Experimental results

## PtSb (NiAs type, P63/mmc, Z = 2)
Experimental results
volume of the conventional unit cell: 80.99 Å³

## BaDyFe2O5 (Pmma, 18 atoms per cell, diffraction)
Experimental results
volume of the conventional unit cell: 233.8 Å³

## Pd3Sn (Pm-3m, Z = 1, single crystal, powder X-ray diffraction)
Experimental results
volume of the conventional unit cell: 62.85 Å³

## BaSi2B2O8 (Pnma, 52 atoms per cell, diffraction)
Experimental results
volume of the conventional unit cell: 601.6 Å³

## ZnS (R3m, hexagonal axes, 120 atoms per cell, diffraction)
Experimental results
volume of the conventional unit cell: 2373 Å³

## CsGdMnSe3 (Cmcm, Z = 4, 153 K, diffraction)
Experimental results
volume of the conventional unit cell: 743.5 Å³

## Ta2Sn2O7 (Fd-3m, Z = 8, diffraction)
Experimental results
volume of the conventional unit cell: 1148 Å³

## MnBi (pyrrhotite type, P63/mmc, 4 atoms per cell)
Experimental results
volume of the conventional unit cell: 98.62 Å³